SrCuSF (P4/nmm, Z = 2, diffraction) | measured | volume of the unit cell 135.5 Å³
H14PtC6N2Cl2O2 (Pc, 54 atoms per cell, 100 K, diffraction) | measured | volume of the unit cell 568.1 Å³
BaFe2As2 (tetragonal, I4/mmm, 10 atoms per cell, 298 K) | measured | volume of the unit cell 203.7 Å³
SnTb3C (cubic antiperovskite, Pm-3m, 5 atoms per cell) | measured | volume of the unit cell 116.6 Å³
Nb3Os (Cr3Si type (A15), Pm-3n, 8 atoms per cell) | measured | volume of the unit cell 135.5 Å³
Dy2Te4O11 (C2/c, 68 atoms per cell, diffraction) | measured | volume of the unit cell 979.2 Å³
YCo3FeB (CeCo4B type, P6/mmm, Z = 2, 298 K) | measured | volume of the unit cell 152.4 Å³
Bi2Ga4O9 (Pbam, 30 atoms per cell, four-circle X-ray diffraction) | measured | volume of the unit cell 388.8 Å³